DFT results

formula, space group, case, functional, remark, result, measured
Pd5CuAl2, Pbam, -, r2SCAN, -, B0 178 GPa, -
C9H7N5, P-1, -, r²SCAN+D3(BJ)-ATM, -, electron band mass 2.71 m₀, -
stannite copper cadmium germanium selenide, I-42m, -3.6% isotropic strain within the (001) plane, HSE06, -, computed lowest direct bandgap 0.998 eV; strain energy Es 15.04 meV atom⁻¹; mean in-plane normal stress in the tension-positive convention -2.874 GPa, "unstrained Cu2CdGeSe4 (α, stannite type, I-42m): band gap = 1.2 eV"
Mg2Ti4O9, P-3c1, -, r²SCAN+U, -, effective valence band density of states (300 K) 2.6e+20 cm⁻³; energy offset ΔE to the next same-spin valence band 0.00 eV, -
C2H4N2S2, P21/c, pressure: 3 GPa, GW (G0W0@r²SCAN), -, computed bandgap 3.84 eV, -
orthorhombic tellurium hexafluoride, -, -, HSE06, -, computed bandgap 7.16 eV, -
Pt(110) (Fm-3m)/Ge3N4(10-10) (P31c), -, -, r²SCAN+rVV10, -, shortest interatomic distance across the interface 1.97 Å; potential step due to the interface dipole 0.64 eV, -
RaIn2Br6, R3, -, PET-MAD-S 1.6+D3(BJ) (machine-learned potential), -, lowest optical phonon frequency at Γ (imaginary shown as negative) 15.90 cm-1, -
Sc12IrIn3, P4/mmm, -, r2SCAN, -, computed Eg (with SOC) 0.00 eV, -
ErCu4Al8, I4/mmm, -, r2SCAN, -, partial DOS of Er 5d states at EF per eV and Er atom 0.56; partial DOS of Cu 3d states at EF per eV and Cu atom 0.069; partial DOS of Al 3p states at EF per eV and Al atom 0.18, -
BaCrO4, I41/a, at 5 GPa, HSE06, -, computed lowest direct bandgap 4.186 eV; harmonic mean of the directional hole effective masses 2.099 m₀, "BaCrO4 (Pnma) at ambient pressure: band gap = 2.63 eV (powder, UV-visible diffuse reflectance)"
Cd2Si2AsP3, C2, holes, r²SCAN+SOC, -, thermopower at room temperature for a doping level of 1e+18 cm⁻³ 398 μV K⁻¹; thermopower at room temperature for a doping level of 1e+19 cm⁻³ 222 μV K⁻¹; thermopower at room temperature for a doping level of 1e+20 cm⁻³ 129 μV K⁻¹; thermopower at room temperature for a doping level of 1e+21 cm⁻³ 81 μV K⁻¹, -
PrReOsSi2, I-4m2, -, "Meep, on r²SCAN", -, contrast of the reticle's dense line/space pattern 97.0 %; mask ΔBF between two pitches 5.5 nm, -
In2BiP, I-42d, -, r²SCAN+rVV10, -, B0 51 GPa, -
Sr2Zn2O2TeSe, P3m1, -, r2SCAN, -, B0 56 GPa, -
MgY4Rh5, P4/mmm, -, r2SCAN, -, cell parameter a 3.380 Å; lattice parameter c 16.55 Å, -
CaIrGa3Al, Pmma, -, r2SCAN, -, bare Drude plasma energy 3.86 eV; smallest principal Drude plasma energy ħω_p 3.36 eV; lowest-energy plasmon 14.70 eV; solar absorptance of an opaque sample 47 %; visible light transmittance of a 10 nm film 14 %; width of the energy range where the principal components of Re ε differ in sign 0.00 eV, -
SrNiZnGe2, I4mm, -, PBEsol, -, "lowest optical phonon frequency at Γ (imaginary shown as negative) 80.18 cm-1; phonon-limited in-plane resistivity ρab at room temperature 21.18 μΩ·cm; ρc (phonon-limited, 300 K) 27.64 μΩ·cm; λ 0.539; mean free path le of conduction electrons at room temperature 6.173 nm", -
spinel MgSc2Te4, -, -, r²SCAN+rVV10, -, mean Bader atomic volume of magnesium 7.6 Å³; mean Bader atomic volume of scandium 11.9 Å³; mean Bader atomic volume of tellurium 46.9 Å³, -
SrPd4AlSn2, R-3m, -, r2SCAN, -, ρλ product along the least favorable axis 22.7 ×10⁻¹⁶ Ω m², -
Cs3LaIn2S6, Cm, -, PBEsol, -, "lowest optical phonon frequency at Γ (imaginary shown as negative) 52.12 cm-1; orientationally averaged electronic relative permittivity εr,∞ 5.805; polarization-averaged long-wavelength refractive index 2.409", -
magnesium orthogermanate, Imma, Mg antisite on the Ge site, r²SCAN with HSE06 band edges, -, 300 K emission peak width (FWHM) for capture of a CBM electron by the -1 charge state 0.71 eV, -
CdZnTe2(001) with a Mg2Au overlayer, -, -, r²SCAN with HSE06 band edges, this method failed its lab check, Schottky barrier Φn 0.44 eV; Schottky barrier Φp 1.04 eV, -
TiW(110) (Fd-3m) [bcc (110)]/Pd2Si(10-10) (P-62m), -, -, r²SCAN+rVV10, -, ideal work of separation (W_sep) 4.25 J m-2; shortest interatomic distance across the interface 2.43 Å, -
Li2SrBr4, Imma, (101) surface, r2SCAN, -, surface ionisation energy 6.75 eV, -
Nb4InB2P, P-6m2, -, r2SCAN, -, dNN(Nb–B) 2.24 Å; dNN(Nb–P) 2.55 Å; dNN(Nb–In) 3.04 Å, -
zinc-blende InAs, F-43m, "K on In's site, in the growth that favours it most", r²SCAN+rVV10 with HSE06 band edges, further charges may be stable, E_form (EF at midgap) 2.88 eV, -
TiV2O6, Cm, evaluated at temperature T = 600 K, r²SCAN+U, -, median mean free path of heat carriers 23 nm; median velocity of the phonons responsible for heat conduction 3.9 km/s; median lifetime of heat-carrying phonons 4.1 ps, -
AlGa, Cmcm, -, HSE06, doubtful: it relaxed to a cell whose proportions differ from the given one's by over 8%, heat of formation 0.16 eV per atom, -
ZnPtF6, P-31c, -, r²SCAN+SOC, -, spin splitting of the valence band 0.00 meV; valence-band spin-splitting coefficient α 0.00 eV Å; magnitude of the conduction-band spin splitting 0.00 meV; spin-splitting parameter α of the conduction band 0.00 eV Å, -
Zn3CoO4, Pmn21, evaluated at temperature T = 300 K, r²SCAN+U, -, lattice contribution to the thermal conductivity parallel to a 38 W/mK; b-direction phonon thermal conductivity kph 38 W/mK; phonon thermal conductivity parallel to c 46 W/mK, -
cristobalite-type boron arsenate, -, N on the O site, r²SCAN with HSE06 band edges, further charges may be stable, N_unpaired (q = +3) 0.00; N_unpaired (q = +1) 0.00; N_unpaired (q = 0) 1; N_unpaired (q = -1) 0.00, -